[DFT-r2SCAN] CoFe2B2 [P4/mbm]: shear modulus of elasticity = 156 GPa, modulus of elasticity in tension = 386 GPa
[DFT-r2SCAN] HgNa2GeSe4 [I-4]: shear modulus of elasticity = 7 GPa, modulus of elasticity in tension = 19 GPa
[DFT-r2SCAN] MnRuSn4 [I422]: shear modulus of elasticity = 59.9 GPa, modulus of elasticity in tension = 149 GPa, Poisson coefficient = 0.24, theoretical density = 8.71 g/cm3, bulk modulus −V(∂P/∂V) = 96.5 GPa, A^U = 0.11
[r²SCAN+U+rVV10] β-vanadium pentoxide: shear modulus of elasticity = 57 GPa, modulus of elasticity in tension = 141 GPa
[DFT-r2SCAN] hexagonal InSc3 [P6_3/mmc]: shear modulus of elasticity = 43 GPa, modulus of elasticity in tension = 106 GPa
[r²SCAN+rVV10] Pd5Te [C2/m]: shear modulus of elasticity = 29 GPa, modulus of elasticity in tension = 81 GPa
[DFT-r2SCAN] MnThN3 [Pm-3m]: shear modulus of elasticity = 86 GPa, modulus of elasticity in tension = 230 GPa
[DFT-r2SCAN] In2AgHf [P4/mmm]: shear modulus of elasticity = 47.2 GPa, modulus of elasticity in tension = 122 GPa, Poisson coefficient = 0.30, theoretical density = 10.5 g/cm3, bulk modulus −V(∂P/∂V) = 100 GPa, A^U = 0.21
[r²SCAN+rVV10] Y3C2 [P-3m1]: shear modulus of elasticity = 30.0 GPa, modulus of elasticity in tension = 76.8 GPa, Poisson coefficient = 0.28, theoretical density = 4.60 g/cm3, bulk modulus −V(∂P/∂V) = 53.5 GPa, A^U = 4.8
[DFT-r2SCAN] Ta2Co3Ru3 [Pmmm]: shear modulus of elasticity = 122 GPa, modulus of elasticity in tension = 310 GPa, Poisson coefficient = 0.27, theoretical density = 13 g/cm3, bulk modulus −V(∂P/∂V) = 228 GPa, A^U = 0.83
[DFT-r2SCAN] Co2Mg2Y7 [Imm2]: shear modulus of elasticity = 18.7 GPa, modulus of elasticity in tension = 49.1 GPa, Poisson coefficient = 0.31, theoretical density = 4.34 g/cm3, bulk modulus −V(∂P/∂V) = 43.6 GPa, A^U = 0.15
[DFT-r2SCAN] YPdAu2 [Pmmn]: shear modulus of elasticity = 41 GPa, modulus of elasticity in tension = 111 GPa
[DFT-r2SCAN] LaPdCuZn [R3m]: shear modulus of elasticity = 28.0 GPa, modulus of elasticity in tension = 75.2 GPa, Poisson coefficient = 0.34, theoretical density = 7.75 g/cm3, bulk modulus −V(∂P/∂V) = 79.6 GPa, A^U = 0.36
[r²SCAN+rVV10] mercury selenide (HgSe) [Pnma]: shear modulus of elasticity = 7.6 GPa, modulus of elasticity in tension = 20.7 GPa, Poisson coefficient = 0.36, theoretical density = 8.48 g/cm3, bulk modulus −V(∂P/∂V) = 23.2 GPa, A^U = 3.8 [experimental value: HgSe (F-43m): shear modulus = 14.8 GPa (isotropic average of measured elastic constants), Poisson's ratio = 0.361 (isotropic average of measured elastic constants); HgSe (zincblende, F-43m): density = 8.22 g/cm³, bulk modulus = 50 GPa]
[DFT-r2SCAN] Al6RuFe5 [P2/m]: shear modulus of elasticity = 98.5 GPa, modulus of elasticity in tension = 241 GPa, Poisson coefficient = 0.22, theoretical density = 6.02 g/cm3, bulk modulus −V(∂P/∂V) = 143 GPa, A^U = 0.59
[DFT-r2SCAN] CoYGe [P4/nmm]: shear modulus of elasticity = 56 GPa, modulus of elasticity in tension = 140 GPa
[DFT-r2SCAN] paracelsian (barium aluminosilicate): shear modulus of elasticity = 39 GPa, modulus of elasticity in tension = 98 GPa [experimental value: BaAl2Si2O8 (celsian, C2/c): Young's modulus = 100 GPa (ceramic, 298 K, flexural modulus, flexure)]
[DFT-r2SCAN] MgSc4B4ON2 [R-3m]: shear modulus of elasticity = 131 GPa, modulus of elasticity in tension = 318 GPa
[DFT-r2SCAN] InCu4Pd5 [P4/mmm]: shear modulus of elasticity = 50.5 GPa, modulus of elasticity in tension = 138 GPa, Poisson coefficient = 0.36, theoretical density = 10.7 g/cm3, bulk modulus −V(∂P/∂V) = 165 GPa, A^U = 3.8
[DFT-r2SCAN] TaNb2Al2 [P4/mbm]: shear modulus of elasticity = 114 GPa, modulus of elasticity in tension = 280 GPa, Poisson coefficient = 0.23, theoretical density = 8.24 g/cm3, bulk modulus −V(∂P/∂V) = 173 GPa, A^U = 0.13
[DFT-r2SCAN] beta-ZrSi [Cmcm]: shear modulus of elasticity = 98.2 GPa, modulus of elasticity in tension = 242 GPa, Poisson coefficient = 0.23, theoretical density = 5.62 g/cm3, bulk modulus −V(∂P/∂V) = 149 GPa, A^U = 0.55 [experimental value: ZrSi (orthorhombic): density = 5.66 g/cm³]
[DFT-r2SCAN] RuMg7Y3 [P6_3/mmc]: shear modulus of elasticity = 25.0 GPa, modulus of elasticity in tension = 63.1 GPa, Poisson coefficient = 0.26, theoretical density = 3.27 g/cm3, bulk modulus −V(∂P/∂V) = 44.0 GPa, A^U = 0.08
[DFT-r2SCAN] SrPd2Zn3 [P6/mmm]: shear modulus of elasticity = 36.5 GPa, modulus of elasticity in tension = 96.2 GPa, Poisson coefficient = 0.32, theoretical density = 7.50 g/cm3, bulk modulus −V(∂P/∂V) = 86.1 GPa, A^U = 0.14
[DFT-r2SCAN] Sn2PtRh [P-3m1]: shear modulus of elasticity = 50.7 GPa, modulus of elasticity in tension = 137 GPa, Poisson coefficient = 0.35, theoretical density = 11.3 g/cm3, bulk modulus −V(∂P/∂V) = 147 GPa, A^U = 2.0